First-principles data

DFT-r2SCAN predicts that Zr3TaC4 (space group Pm-3m) has a bulk modulus of 257 GPa.
DFT-r2SCAN predicts that Hf2TiC3 (space group P-3m1) has a bulk modulus of 247 GPa.
r2SCAN+rVV10 predicts that ordered MgSe0.75S0.25 (space group Pmn2_1) has a bulk modulus of 53 GPa.
DFT-r2SCAN predicts that Sc2N (space group I4/m) has a bulk modulus of 85 GPa.
DFT-r2SCAN predicts that inverse Heusler Fe2NiSi has a bulk modulus of 211 GPa.
PET-OMAD-S (machine-learned potential) predicts that Hf3TaAl2C2 (space group P-6m2) has a bulk modulus of 139 GPa.
DFT-r2SCAN predicts that BeSiSb2 (space group Pmma) has a bulk modulus of 64 GPa.
DFT-r2SCAN predicts that H-phase Ti2CS has a bulk modulus of 189 GPa. Measurements on Ti2CS (P63/mmc) find a bulk modulus of 191 GPa (powder, synchrotron X-ray diffraction in a diamond anvil cell to 47 GPa).
DFT-r2SCAN predicts that LaScGa6 (space group P4/mmm) has a bulk modulus of 71 GPa.
PET-OMat-S (machine-learned potential) gives Ba2CrSbO6 (space group Fm-3m) a bulk modulus of 139 GPa.
DFT-PBEsol gives ordered Sn0.5Ge0.5S2 (space group I-4) (SL with (m, n) = (1, 1)) a bulk modulus of 17 GPa.
r2SCAN+rVV10 gives ZnGeBiAs (space group I2_12_12_1) a bulk modulus of 56 GPa.